InKSe2 (C2/c), lattice parameters and atomic positions from r2SCAN+rVV10 | G₀W₀@r2SCAN, plus r2SCAN's shift by spin-orbit coupling | theoretical band gap 3.04 eV; vs measured: InKSe2 (C2/c): band gap 2.71 eV (film, UV/visible spectroscopy)
O2SrTi (R-3) | r2SCAN+U | theoretical band gap 1.23 eV
HfN2Sc2 (R-3m) | DFT-r2SCAN | theoretical band gap 0.00 eV
C4H6AgN3O3S (P-1) | DFT-HSE06 | theoretical band gap 4.16 eV
CeNa4Se8Y3 (R-3m) | DFT-HSE06 | theoretical band gap 2.73 eV
Au5InZn (Cmcm) | DFT-HSE06 | theoretical band gap 0.00 eV
O4SiSn (P2/c) | DFT-HSE06 | theoretical band gap 4.56 eV
Ga4Se3 (Pnnm) | r2SCAN+rVV10 | theoretical band gap 0.83 eV
Ag2Li7 (P-31m) | DFT (LDA) | theoretical band gap 0.00 eV
I6K2LaTl (R3) | HISS | theoretical band gap 4.25 eV
Ga2SnSb (I-42d) | DFT-HSE06 | theoretical band gap 0.00 eV
Cd4S3Se (I4/mmm), -1% [100] uniaxial strain | DFT-HSE06 | theoretical band gap 0.81 eV